DFT results

LiPF₆ (space group R-3); DFT-r2SCAN; shear modulus: 22.4 GPa; Young's modulus: 51.1 GPa; Poisson ratio: 0.14; density: 2.95 g/cm³; hydrostatic bulk modulus: 21.9 GPa; universal anisotropy index: 0.78 [lab value: density = 2.84 g/cm³]
thallium nickel gold oxide (TlNiAu₂O₆) (space group C2/c); r2SCAN+U; magnetisation: 0.094 T
TeO2 (space group P-1), holes; HSE06 + SOC; Seebeck coefficient at 600 K (doping 1e+18 per cm³): 758 μV/K; Seebeck coefficient at 600 K (doping 1e+19 per cm³): 559 μV/K; Seebeck coefficient at 600 K (doping 1e+20 per cm³): 361 μV/K; Seebeck coefficient at 600 K (doping 1e+21 per cm³): 160 μV/K
BaRh2 (space group Fd-3m); DFT-r2SCAN; highest mode slope: 6.1 cm-1/GPa; highest mode Gruneisen parameter: 3.52; least Gruneisen parameter of modes from 50 cm-1: -1.0; bulk modulus: 105 GPa
ZnGeP₂ (space group P-4m2), +1% (001) biaxial strain; DFT-PBEsol; volume: 20 Å³ per atom [lab value: unstrained ZnGeP2 (I-42d): volume = 20.05 Å³/atom (diffraction)]
barium silver scandium telluride (BaAgScTe₃) (space group P2₁/m); r2SCAN and r2SCAN+rVV10; electronic permittivity: 8.75; ionic permittivity: 7.85; refractive index: 2.96; birefringence: 0.322; reflectance below the gap: 0.245; electronic polarisability: 32.0 Å³ per formula unit
iron ruthenium iridium silicide (FeRuIrSi) (space group F-43m); DFT-r2SCAN; electrons per atom (filled shells, Fe 3d): 6.5; band centre from the Fermi level (filled shells, Fe 3d): -4.41 eV; electrons per atom (filled shells, Ru 4d): 7.6; band centre from the Fermi level (filled shells, Ru 4d): -3.49 eV; electrons per atom (filled shells, Ir 5d): 8.1; band centre from the Fermi level (filled shells, Ir 5d): -4.35 eV
zinc aluminum sulfide (ZnAl₂S₄) (space group R32), (02-21) face; DFT-r2SCAN; surface energy: 0.3 J/m²